ordered Hf$_{0.5}$Zr$_{0.5}$N [C2/m]
functional: DFT (LDA)
volume per atom: 11.4 Å3/atom

MgCdZnTe$_{3}$ [R3m]
functional: r2SCAN-L
volume per atom: 32.4 Å3/atom

Hf$_{6}$Ge [Cmcm]
functional: DFT (r2SCAN)
volume per atom: 21.4 Å3/atom

YIn$_{3}$Se$_{4}$ [R$\bar{3}$m]
functional: r2SCAN+rVV10
volume per atom: 27.0 Å3/atom

NbP2 [C2/m]
functional: DFT (LDA)
volume per atom: 15.5 Å3/atom

B9C2N9 [R3m]
functional: DFT (PBEsol)
volume per atom: 5.8 Å3/atom

PtCoAl [Pnma]
functional: EAM (force field)
volume per atom: 13.7 Å3/atom

C$_{12}$H$_{12}$N$_{2}$O$_{4}$ [P$\bar{1}$]
functional: r2SCAN+rVV10
volume per atom: 9.0 Å3/atom

FeTiSnO6 [P21/c]
functional: r2SCAN+U+rVV10
volume per atom: 11.5 Å3/atom

ordered CaSn$_{2}$Se$_{2.5}$S$_{0.5}$ [Cmmm]
functional: mBEEF
volume per atom: 26.8 Å3/atom

La$_{3}$Fe$_{13}$B$_{2}$ [P6/mmm]
functional: DFT (r2SCAN)
volume per atom: 14.6 Å3/atom

BaMgAu2Zn2 [P-3m1]
functional: DFT (r2SCAN)
volume per atom: 22.5 Å3/atom

SrMg$_{2}$Pd$_{2}$ [I4/mmm]
functional: DFT (r2SCAN)
volume per atom: 22.4 Å3/atom

beta-Na$_{2}$U$_{2}$O$_{7}$
functional: DFT (r2SCAN)
volume per atom: 14.6 Å3/atom

Lu$_{2}$BiO$_{2}$ [I4/mmm], at 4 GPa
functional: PET-OMat-S (machine-learned potential)
volume per atom: 18.2 Å3/atom

NaCl-type GdAs
functional: HSE06+D3
volume per atom: 24.2 Å3/atom
expt.: volume = 25.08 Å³/atom (diffraction)

Sr$_{2}$Au$_{4}$GaGe$_{3}$ [P$\bar{4}$m2]
functional: DFT (r2SCAN)
volume per atom: 21.4 Å3/atom

Na3IrB [P4/nmm]
functional: DFT (r2SCAN)
volume per atom: 24.8 Å3/atom

ordered Ba$_{0.75}$Sr$_{2.25}$BiBr$_{3}$ [C2]
functional: hybrid DFT (HSE06)
volume per atom: 41.6 Å3/atom

CuZnP$_{2}$O$_{7}$ [C2]
functional: DFT (r2SCAN)
volume per atom: 10.8 Å3/atom

LiErO2 [I41/amd]
functional: hybrid DFT (HSE06)
volume per atom: 12.3 Å3/atom
expt.: volume = 12.53 Å³/atom (diffraction)

SiSeS [Pna21]
functional: HSE06+D3
volume per atom: 24.9 Å3/atom

Na2In2SiGe3O12 [P1]
functional: DFT (r2SCAN)
volume per atom: 12.3 Å3/atom

Cu6InO8 [Fm-3m]
functional: r2SCAN+U
volume per atom: 12.9 Å3/atom

C$_{4}$H$_{4}$N$_{8}$ [P2$_{1}$/c]
functional: DFT (r2SCAN)
volume per atom: 10.9 Å3/atom
expt.: volume = 10.52 Å³/atom (293 K, diffraction)

ordered LiBeP$_{0.5}$As$_{0.5}$ [P4mm]
functional: DFT (r2SCAN)
volume per atom: 13.7 Å3/atom

SiTeSe [C2/m]
functional: r2SCAN+rVV10
volume per atom: 29.5 Å3/atom

ZnInF5 [C2/c]
functional: PET-MAD-S 1.6 (machine-learned potential)
volume per atom: 13.4 Å3/atom

AgAuAl$_{2}$O$_{4}$ [P$\bar{6}$m2]
functional: DFT (LDA)
volume per atom: 10.8 Å3/atom

Cd$_{2}$Al$_{2}$Se$_{3}$Te$_{2}$ [P$\bar{3}$m1], under biaxial strain of +1.5% in the (0001) plane
functional: HSE06+D3
volume per atom: 27.9 Å3/atom

Cr$_{4}$Mo$_{3}$ [C2/m], under biaxial strain of +2.25% in the (001) plane
functional: MS2
volume per atom: 13.5 Å3/atom

delafossite CoPdO2 [R-3m]
functional: r2SCAN0
volume per atom: 10.0 Å3/atom